First-principles data

With r2SCAN, we obtain for K₂TeCl₄ in No. 139 a crystal density of 2.64 g/cc, a signed distance to the hull of all other phases (positive above) of 47 meV/atom and a cohesive energy of 2.84 eV/atom.

With r2SCAN, we obtain for GaAlP2 in P3m1 (-2% biaxial strain in the (0001) plane) a strain energy E_s of 11.20 meV/atom and a mean biaxial stress (tension positive) of -4.449 GPa.

Calculations on InZn₃K₂As₄ in No. 8 with r²SCAN+rVV10 yield a mean atomic volume of 24.3 Å^3/atom.

With PET-OMAD, anharmonic (SCPH), static frequency at 300 K (on a structure that the potential relaxed and DFT didn't), we obtain for BiK₃F₆ in No. 146 (temperature: 300) a static-limit frequency of the softest q = 0 optical phonon at 300 K from SCPH with a machine-learned force field of 79 1/cm.

With r2SCAN, we obtain for WTaGe₄ in No. 123 a computed E_g of 0.00 eV.

Calculations on Li₂CN₂ in No. 139 ((001) biaxial strain, ε = +3%) with r2SCAN yield a hole eff. mass (directional harmonic avg.) of 1.169 m0, a strain energy E_s of 3.848 meV/atom and a mean biaxial stress (tension positive) of 1.912 GPa.

With PBEsol, we obtain for AlYN₂ in No. 156 a n_∞ (orientational average) of 2.501 and a birefringence (n_e − n_o) of -0.136.

Calculations on Rb₂FeSO₄F₂ in No. 11 with r²SCAN+U (remark: the magnetic order is undecided) yield a total magnetic moment per atom of 0.40 μB per atom.

Calculations on PbIn₄Sr₃ in No. 63 with r²SCAN+rVV10 yield a computed E_g of 0.00 eV.

Calculations on Sr3MnS5 in P63/m with r2SCAN yield a crystal density of 3.87 g/cc, a signed distance to the hull of all other phases (positive above) of 113 meV/atom and a cohesive energy of 4.39 eV/atom.

With r2SCAN, we obtain for MoTaAs₂S₄ in No. 10 a total magnetic moment per atom of 0.00 μB per atom.

Calculations on TaGaO₄ in No. 119 with MACE-MPA-0 (machine-learned potential) yield a mean atomic volume of 12.5 Å^3/atom.

With r2SCAN, we obtain for a two-dimensional crystal of NiCl₂ (in-plane strain: -1.2%, biaxial) an electron affinity χ of 4.89 eV.

With PBEsol, we obtain for C15 Zn₂Hf an intrinsic resistivity at 300 K of 68.9 μΩ·cm.

With PW91, we obtain for Cd₂Y in No. 191 ((112̄0) biaxial strain, ε = +4.5%) a computed E_g of 0.00 eV.

With PET-MAD-S 1.6 (machine-learned potential), we obtain for delta′-NbN (biaxially strained by +2% in the (0001) plane, cell otherwise fixed) a strain energy E_s of 17.15 meV/atom and a mean biaxial stress (tension positive) of 12.46 GPa.

Calculations on TiCuNaS₃ in No. 63 with r2SCAN yield a crystal density of 3.53 g/cc, a signed distance to the hull of all other phases (positive above) of 24 meV/atom, a cohesive energy of 4.31 eV/atom and an electronic DOS g(E_F) of 0.06 per eV per atom.

With r2SCAN, we obtain for the (11-20) surface of wurtzite CdS in P63mc (6.3 Å film) a surface formation energy of 0.46 J/m^2.

With PBEsol, we obtain for 3R-CaSi₂ (under 4 GPa pressure) a volume change of -5.327 %.

Calculations on ZnLuKTe₃ in No. 63 with r²SCAN+rVV10 yield a total magnetic moment per atom of 0.00 μB per atom.

Calculations on AuCa₃ in No. 62 with r2SCAN yield a mean atomic volume of 32.9 Å^3/atom. In the lab, it shows a volume of 33.03 Å³/atom (diffraction).

With PBEsol, we obtain for Ag₂YB₂C in No. 139 (fixed YNi₂B₂C cell) a mean NN distance of 1.807 Å and a mean distance d_avg of the 4 nearest atoms from the Ag site of 2.130 Å.

With r2SCAN, we obtain for Mg₂GdTlO₅ in No. 63 a total magnetic moment per atom of 0.00 μB per atom.

Calculations on TaICl₆ in No. 5 with rev-vdW-DF2 yield a ΔH_f of -1.18 eV/atom.

Calculations on ordered ZnSe₀.₅Te₀.₅ in No. 115 (+3% [001] uniaxial strain) with PBE0 yield a computed minimum direct band gap of 2.313 eV. In the lab, unstrained ZnSe0.5Te0.5 (alloy, F-43m) shows a band gap of 2.3 eV.

With PBEsol, we obtain for a neutral P interstitial in Al2NP in P3m1 (under -2% of biaxial strain in the (0001) plane (on the ordered crystal's own axes), 36-atom cell) a computed E_gap (HOMO-LUMO) of 0.000 eV.

With optB88-vdW, we obtain for ordered Ge₀.₅Si₀.₅SSe in No. 1 (P1-ordered, unlike-pair fraction 58%) (remark: doubtful) a hole eff. mass (directional harmonic avg.) of 1.289 m0.

With r2SCAN, we obtain for α-TiO a crystal density of 4.95 g/cc, a signed distance to the hull of all other phases (positive above) of 55 meV/atom, a cohesive energy of 6.51 eV/atom and an electronic DOS g(E_F) of 0.12 per eV per atom. Experiment gives TiO (C2/m) a density of 4.93 g/cm³ (α, monoclinic, theoretical density). Experiment gives TiO (phase not stated) a cohesive energy of 1238.8 kJ/mol, or 6.4197 eV per atom (atomisation enthalpy at 298 K).

Calculations on WVBa₂O₆ in No. 225 (double counting: following, kelvin: 600) with PBEsol+DMFT at 600 K, paramagnetic yield a band gap of the paramagnetic state from DMFT of 2.0 eV, a maximum persistent local magnetic moment along one axis in the paramagnetic state (DMFT) of 2.9 μB and a largest single-axis instantaneous local moment from dynamical mean-field theory of 2.99 μB.

With r²SCAN+U, we obtain for KMnCl4 in Aea2 a crystal density of 2.10 g/cc and a signed distance to the hull of all other phases (positive above) of 73 meV/atom.

Calculations on zinc-blende CdTe in F-43m (+1.5% biaxial strain in the (001) plane) with PBE yield a mean atomic volume of 36.7 Å^3/atom. Experimentally, unstrained CdTe (F-43m) has a volume of 34.01 Å³/atom (diffraction).

With PET-OMat-S (machine-learned potential), we obtain for Fe₃Mn in No. 10 a lowest zone-center optical phonon frequency (negative if imaginary) of 158.3 1/cm.